Calculations on KAg2RhF6 (R-3) with r2SCAN (remark: without LO-TO splitting) yield a top zone-centre optical mode of 521 cm^-1. With PET-OMat-S (machine-learned potential), we obtain for TaMnGaC (P-6m2) (remark: without LO-TO splitting) a top zone-centre optical mode of 646 cm^-1. With r2SCAN, we obtain for Ag2Ba2La2S5Se (Cm, no. 8) (remark: without LO-TO splitting) a top zone-centre optical mode of 291 cm^-1. Calculations on AlBa2GaGe2Zn4 (Amm2, no. 38) (at the lattice parameters of Ba2Zn4AlGaSn2) with r2SCAN (remark: without LO-TO splitting) yield a top zone-centre optical mode of 233 cm^-1. Calculations on carbon dioxide (P4_2/mnm, no. 136) (pressure: 6 GPa) with SevenNet-0+D3(BJ) (machine-learned potential) (remark: without LO-TO splitting) yield a top zone-centre optical mode of 2350 cm^-1. Experimentally, CO2 (alpha-CO2 (cubic), Pa-3) has a highest zone-centre phonon of 2344 cm⁻¹ (film, 65 K, infrared transmission spectroscopy). Calculations on Ag4BaCu3F12 (Im-3, no. 204) with r2SCAN (remark: has imaginary modes; without LO-TO splitting) yield a top zone-centre optical mode of 476 cm^-1. Calculations on IrSb2Zr6 (P-62m, no. 189) with MACE-MPA-0 (machine-learned potential) (remark: without LO-TO splitting) yield a top zone-centre optical mode of 204 cm^-1. With PET-OMat-S (machine-learned potential), we obtain for Al3CCo8 (P422, no. 89) (at the lattice parameters of W8Al3C) (remark: without LO-TO splitting) a top zone-centre optical mode of 531 cm^-1. Calculations on CaCl8Mn3 (R-3m, no. 166) with r2SCAN+U+rVV10 (remark: without LO-TO splitting) yield a top zone-centre optical mode of 292 cm^-1. With PET-MAD-S 1.6 (machine-learned potential), we obtain for In4PSb3 (Cm, no. 8) (at the lattice parameters of In4As3P) (remark: without LO-TO splitting) a top zone-centre optical mode of 358 cm^-1. Calculations on CoCu2In2 (P3m1, no. 156) (pressure: 4 GPa) with PET-OMat-S (machine-learned potential) (remark: without LO-TO splitting) yield a top zone-centre optical mode of 227 cm^-1. With PBEsol, we obtain for In2Cu2Sn (C2/c) (remark: without LO-TO splitting) a top zone-centre optical mode of 217 cm^-1. With HSE06, we obtain for Hf4N (Pm-3m, no. 221) (remark: without LO-TO splitting) a top zone-centre optical mode of 479 cm^-1. With PET-OMat-S (machine-learned potential), we obtain for C2Hf3N2Nb (R-3m, no. 166) (remark: without LO-TO splitting) a top zone-centre optical mode of 627 cm^-1. With rev-vdW-DF2, we obtain for beta-gallium(II) sulfide (+0.75% uniaxial deformation along [0001]) (remark: without LO-TO splitting) a top zone-centre optical mode of 354 cm^-1. When unstrained GaS (β, P63/mmc) is measured, the highest zone-centre phonon is 360.7 cm⁻¹ (298 K, A1g mode, Raman). Calculations on K2O (Pnma) with MACE-MPA-0 (machine-learned potential) (remark: without LO-TO splitting) yield a top zone-centre optical mode of 274 cm^-1. Calculations on AlB2-type vanadium diboride (P6/mmm, no. 191) with r2SCAN (remark: without LO-TO splitting) yield a top zone-centre optical mode of 931 cm^-1. Calculations on WZnAl2 (I-4m2) (at 5 GPa) with r2SCAN (remark: without LO-TO splitting) yield a top zone-centre optical mode of 384 cm^-1. With PET-OMat-S (machine-learned potential), we obtain for CdSnTe4Zn2 (C2/m, no. 12) (under biaxial strain of +3% in the (010) plane) (remark: without LO-TO splitting) a top zone-centre optical mode of 132 cm^-1. Calculations on SbCrF6 (R-3) with PET-OMat-S (machine-learned potential) (remark: doubtful: it relaxed to a cell whose proportions differ from the given one's by over 8%; without LO-TO splitting) yield a top zone-centre optical mode of 542 cm^-1. Calculations on FeW (Cmmm, no. 65) with r2SCAN (remark: without LO-TO splitting) yield a top zone-centre optical mode of 254 cm^-1. Calculations on Br4I2K2Te (C2/m, no. 12) with MACE-MPA-0 (machine-learned potential) (remark: without LO-TO splitting) yield a top zone-centre optical mode of 173 cm^-1. Calculations on bismuth cobaltite (Pnma, no. 62) with r2SCAN+U (remark: has imaginary modes; without LO-TO splitting) yield a top zone-centre optical mode of 601 cm^-1. Calculations on AgAl4CuMo10 (I-42m, no. 121) with SevenNet-0 (machine-learned potential) (remark: without LO-TO splitting) yield a top zone-centre optical mode of 309 cm^-1.